DFT results

orthorhombic Ru6Al5Pb [Cmmm]; GGA-PBEsol; average volume per atom: 14 Å³/atom
hexagonal delafossite YCuO2, (10-10) face, terminated by CuO2 over 2 Y; r²SCAN; calculated surface gap: 2.47 eV
cubic MoIrCu4 [F-43m]; PET-OMAD-S (machine-learned potential); average volume per atom: 12 Å³/atom
rhombohedral ordered CdTe0.75Se0.25 [R3m], substitutional N impurity at the Se site; r2SCAN+rVV10 with HSE06 band edges; transition level ε(0/1-) measured from the VBM: 0.07 eV; transition level ε(0/1-) measured down from the CBM: 1.12 eV
hexagonal Zn2Y [P6/mmm]; GGA-PBEsol; lowest zone-centre optic mode frequency (negative when imaginary): 123.9 cm⁻¹
monoclinic Ti4CoNiAl5 [Pm], -3% equibiaxial strain in (010), other strain components zero; r²SCAN; electronic density of states near the Fermi level (within about 0.4 eV): 0.522 states/eV per atom; strain energy: 29.14 meV per atom; average in-plane stress (tensile positive): -10.95 GPa
tetragonal ordered Mg0.25Hg0.75Te [I-42m], holes; r2SCAN + spin-orbit coupling (remark: The undoped crystal's own electrons and holes change the coefficient by 10 μV/K or more up to 10¹⁸ per cm³ at 300 K, up to 10¹⁹ at 600 K and up to 10¹⁹ at 900 K, and the second set's often at heavier doping and lower temperature too. Those values, of which some even have their sign reversed, hang on the gap, and on giving electrons and holes the same relaxation time. r2SCAN usually makes a gap too narrow. HSE06 gives these bands a gap of 0.54 eV); (PF/τ)_max (300 K): 5.3 ×10¹⁰ W/(m K² s); (PF/τ)_max (600 K): 15 ×10¹⁰ W/(m K² s); (PF/τ)_max (900 K): 30 ×10¹⁰ W/(m K² s)
tetragonal RhRuTaO6 [P42nm]; r²SCAN; magnetic moment: 0.0 μB/atom
melt-quenched amorphous silicon-nitrogen-oxygen (40 at.% Si, 40 at.% N and 20 at.% O), Ag in an interstitial position; HSE (remark: this method failed its lab check in oxides; a learned potential made the glass; often metastable; the carrier often lies away from the defect); SD of the (+2/+1) level above EV over sites: 0.44 eV
tetragonal CaNiGa6 [P4/mmm], (001) face, terminated by half a plane of Ca over Ga; r²SCAN; work function φ: 3.5 eV
trigonal Sr2Ir12Si7 [P-3]; r²SCAN; DOS at EF: 0.39 per eV per atom
orthorhombic BaNH [Cmcm]; r²SCAN; energy above the convex hull: 0.0 meV per atom; atomisation energy per atom: 3.80 eV/atom; density: 4.63 g/cm3
rhombohedral TiTaRuCo3 [R3m]; BEEF-vdW; electronic density of states near the Fermi level (within about 0.4 eV): 1.421 states/eV per atom
hexagonal FrKTe2 [P-62m]; r2SCAN+rVV10; energy above the convex hull: 66 meV per atom; density: 4.31 g/cm3; spin-orbit-corrected formation energy per atom: -0.956 eV/atom
Dy2CdGe2 [P4/mbm], electrons; HSE; Seebeck coefficient at 900 K and a carrier concentration of 1e+18 cm⁻³: 4 uV/K; Seebeck coefficient at 900 K and a carrier concentration of 1e+19 cm⁻³: 4 uV/K; Seebeck coefficient at 900 K and a carrier concentration of 1e+20 cm⁻³: 4 uV/K; Seebeck coefficient at 900 K and a carrier concentration of 1e+21 cm⁻³: 6 uV/K
NbV5Mo4 [P4/mmm]; r²SCAN; plasma frequency ωp: 6.29 eV; Fermi-surface rms average of vF: 4.90 ×10⁵ m/s; λ × ρ0: 6.80 ×10⁻¹⁶ Ω m²; minimum plasma frequency: 5.07 eV; largest principal value of ωp: 6.82 eV; ρ × λ (best axis): 5.73 ×10⁻¹⁶ Ω m²
monoclinic Mn4SnO8 [C2/m]; r2SCAN+U; C44: 43.0 GPa; C55: 39.5 GPa; C66: 61.9 GPa; C15: -8.3 GPa; C25: -15.7 GPa; C35: -40.1 GPa
tetragonal NbN [I41md]; r²SCAN; isotropic shear modulus μ (Hill approximation): 245.2 GPa; E_Hill: 590.2 GPa; elastic stiffness coefficient c11: 726.6 GPa; elastic stiffness coefficient c12: 151.6 GPa; elastic stiffness coefficient c13: 146.5 GPa [measured: NbN (hexagonal epsilon, P63/mmc): Young's modulus = 510 GPa (ceramic, 300 K, ultrasonic measurements); NbN (phase not stated): shear modulus = 156 GPa (isotropic average)]
alpha-Sm2S3 [Pnma]; r²SCAN; G-modulus: 40.4 GPa; E-modulus: 104 GPa; Poisson's ratio: 0.29; density: 5.75 g/cm3; modulus of hydrostatic compression: 82.7 GPa; universal anisotropic index: 0.20 [measured: density = 5.69 g/cm³ (α, pycnometry)]
Sn4SI6 [C2/m]; r2SCAN+rVV10; energy above the convex hull: 4 meV per atom; atomisation energy per atom: 2.86 eV/atom; density: 5.34 g/cm3; spin-orbit-corrected formation energy per atom: -0.506 eV/atom [measured: Sn4SI6 (monoclinic): density = 5.31 g/cm³ (directly measured density)]
Na3Cr(BO3)(PO4) [P21/m]; r2SCAN+U; average Bader volume of Na: 8.4 Å^3; average Bader volume of Cr: 8.0 Å^3; average Bader volume of B: 1.7 Å^3; average Bader volume of P: 2.8 Å^3; average Bader volume of O: 15.8 Å^3
trigonal ScTiSnN [P-3m1]; r²SCAN; calculated electronic band gap Eg with SOC included: 0.00 eV
monoclinic Mg2Nb2VO8 [C2/c]; r2SCAN+U; energy above the convex hull: 10 meV per atom; density: 4.72 g/cm3
tetragonal Na4SbO5 [I4]; r²SCAN; magnetic moment: 0.1 μB/atom
orthorhombic Pb7C3 [Imm2]; SG4; electronic density of states near the Fermi level (within about 0.2 eV): 0.414 states/eV per atom
trigonal ordered TiS0.25Te1.75 [P3m1]; r2SCAN+rVV10; ΔEf: -0.8 eV/atom
rhombohedral Pa2NpO7 [R-3m]; r2SCAN shifted to the HSE06 gap; lowest photon energy with direct absorption coefficient α_dir ≥ 1 μm⁻¹: 3.26 eV; calculated blueshift of the absorption onset from the bandgap: 0.09 eV; lowest photon energy with direct absorption coefficient α_dir ≥ 10 μm⁻¹: 3.49 eV; direct-transition absorption coefficient α(589 nm): 0.00 per μm; limiting efficiency of a 0.5-micrometre-thick solar cell based on the direct absorption spectrum: 2.5 %
tetragonal CdMg4S4Se [I-4m2], biaxially strained by -1.5% in the (110) plane; GGA-PBEsol; average volume per atom: 23 Å³/atom
orthorhombic Au2Al [Pnma], (001) face, thickness t = 17.7 Å; GGA-PBEsol; electronic density of states near the Fermi level (within about 0.2 eV): 0.292 states/eV per atom
orthorhombic ordered In0.5Ga0.5Sb [Pna21]; HSE; calculated minimum direct band gap: 0.49 eV; calculated electronic band gap Eg with SOC included: 0.23 eV; density: 5.59 g/cm3; energy above the convex hull of competing phases: 16 meV per atom [measured: In0.5Ga0.5Sb (alloy, F-43m): band gap = 0.43 eV, band gap = 0.34 eV]
rhombohedral LiSc2Te4 [R-3m]; r2SCAN+rVV10; density: 5.19 g/cm3; energy above the convex hull of competing phases: 78 meV per atom; atomisation energy per atom: 4.10 eV/atom; N(EF): 0.34 per eV per atom
orthorhombic V2C [Pnma]; r²SCAN; orbital-resolved DOS at EF for V 3d (eV⁻¹ per V atom): 0.39; orbital-resolved DOS at EF for C 2p (eV⁻¹ per C atom): 0.015